crystal	symmetry	system	method	result	experiment
BaCoAl6	P4/mmm	-	r²SCAN	zz component of the Ba electric-field-gradient tensor in its principal axis system 5.95 ×10²¹ V/m²; η of the EFG at Ba 0.00; absolute value of eQV_zz/h at the barium nucleus 34.0 MHz; position of the highest-frequency peak in the barium NQR spectrum 17.0 MHz	-
KInP2S7	No. 5	-	GW (G₀W₀@r2SCAN)	calculated min. direct gap 3.84 eV; QP weight at the VBM 0.76; renormalisation factor Z at the conduction-band minimum 0.79; calculated fundamental gap including spin–orbit effects 3.82 eV; calculated Eg^dir (with SOC) 3.84 eV	-
SrPb2O2Cl2	C2/m	-	r2SCAN+rVV10	minimum Pb–O interatomic distance 2.27 Å; minimum Sr–O interatomic distance 2.43 Å; minimum Sr–Cl interatomic distance 2.87 Å	-
β-acetonitrile (MeCN)	-	under an applied pressure of 2 GPa	r2SCAN+D3(BJ)	average volume per atom 8.4 Å³/atom	C2H3N (Cmc21) at ambient pressure: volume 10.74 Å³/atom (206 K, diffraction)